Compound; Symmetry; System; Method; Remark; Result; observed
rhombohedral NaTlO; R-3m, no. 166; -; HSE06+D3; -; theoretical E_g^dir 2.379 eV; -
KAuCl4; C2/c; on the lattice of RbAuCl4; DFT (PBEsol); -; theoretical E_g^dir 2.033 eV; -
orthorhombic Ca2SnSe4; Pbam, no. 55; (010)-oriented surface, 17.5-Å-thick slab; HSE06 hybrid DFT; -; theoretical E_g^dir 1.329 eV; -
monoclinic Ag2ZnSiO4; Pc, no. 7; +1.5% (001) biaxial strain; revPBE0; -; theoretical E_g^dir 3.040 eV; -
M-type LuTaO4; C2/c; -2.4% biaxial strain in the (001) plane, other dimensions held; r2SCAN50+SOC; -; theoretical E_g^dir 9.204 eV; -
monoclinic BeCdHg4Zn2Te8; Cm, no. 8; under 1 GPa; DFT (PBEsol); doubtful: the gap is so narrow that the bands may be crossed or inverted; theoretical E_g^dir 0.059 eV; -
tetragonal aluminum orthovanadate (AlVO4); I41/amd, no. 141; -; r2SCAN meta-GGA; -; theoretical E_g^dir 3.291 eV; -
BaSeF6; C2; -; r2SCAN meta-GGA; -; theoretical E_g^dir 4.777 eV; -
InGa2Al3As6; P3m1; -; HISS; -; theoretical E_g^dir 1.715 eV; -
monoclinic C3H9ClGe; P21/m, no. 11; under 4 GPa; MN12-SX; -; theoretical E_g^dir 6.720 eV; -
monoclinic Tl5HF4; C2/m, no. 12; lattice fixed to that of Cs5HF4; HSE06 hybrid DFT; -; theoretical E_g^dir 2.755 eV; -
trigonal Li2HfI6; P-31m, no. 162; -; DD-r2SCANH; -; theoretical E_g^dir 3.986 eV; -
Bi3SbS3; P21/m; -; HSE06 hybrid DFT; -; theoretical E_g^dir 1.079 eV; -
CsCdSb; P63/mmc; -; HSE06 hybrid DFT; -; theoretical E_g^dir 0.641 eV; -
tetragonal NaLiMgTe2; I-4m2, no. 119; -; GW (G0W0@HSE06); -; theoretical E_g^dir 3.438 eV; -
Sc3GaN4; Cmmm; -1.5% biaxial strain in the (010) plane; N12-SX; -; theoretical E_g^dir 1.565 eV; -
Sb2STe2; P2/m; -1% uniaxial strain along [010]; DFT-LDA; -; theoretical E_g^dir 0.285 eV; -
AuC2N3; Cmcm; +1.2% biaxial strain in the (001) plane; rev-vdW-DF2; -; theoretical E_g^dir 2.639 eV; -
orthorhombic Ba2TiOS3; Immm, no. 71; -; DD-PBE0; -; theoretical E_g^dir 1.702 eV; -
tetragonal KNaLi2Se2; P4mm, no. 99; -; HSE06 hybrid DFT; -; "theoretical E_g^dir 3.138 eV; median optical transition energy 7.057 eV"; -
orthorhombic MgGePAs; I212121, no. 24; -; HSEsol; -; theoretical E_g^dir 1.882 eV; -
zircon-type lutetium vanadate; -; uniaxially strained by +1% along [110], zero transverse strain; r2SCAN meta-GGA; -; theoretical E_g^dir 3.284 eV; LuVO4 (I41/amd): optical gap = 3.76 eV (at an unstated temperature, by optical absorption, on a single crystal)
2H-gallium(III) arsenide; -; -0.5% (11-20) biaxial strain; HSE06 hybrid DFT; -; theoretical E_g^dir 1.429 eV; unstrained GaAs (zincblende, F-43m): band gap = 1.43 eV
hexagonal tripotassium bismuthide; P63/mmc, no. 194; -; HSE06@PBE; -; theoretical E_g^dir 0.608 eV; -
orthorhombic RbCa2Cl5; Immm, no. 71; under 1.5 GPa; ωB97X; -; theoretical E_g^dir 11.28 eV; -
trigonal Al2AsSb; P3m1, no. 156; +1% (0001) biaxial strain; TM; -; theoretical E_g^dir 0.508 eV; -
Pb7SnS8; P4/mmm; -; v2-sregTM; doubtful: the gap is so narrow that the bands may be crossed or inverted; theoretical E_g^dir 0.022 eV; -
cubic HgInBr; F-43m, no. 216; lattice fixed to that of HgInI; DFT (PBEsol); -; theoretical E_g^dir 2.032 eV; -
monoclinic ZnThBr6; C2/m, no. 12; -; DD-RSH-CAM; -; theoretical E_g^dir 5.159 eV; -
trigonal ZrGe2O6; P-31m, no. 162; -; DFT (PBEsol); -; theoretical E_g^dir 3.692 eV; -
monoclinic MgZnO2; C2/m, no. 12; uniaxially strained by -3% along [010], zero transverse strain; DFT-LDA; -; theoretical E_g^dir 2.600 eV; MgZnO2 (alloy, P63mc): band gap = 4.5 eV (film)
tetragonal InGa4P5; I-4m2, no. 119; -; HSE06 hybrid DFT; -; theoretical E_g^dir 2.223 eV; -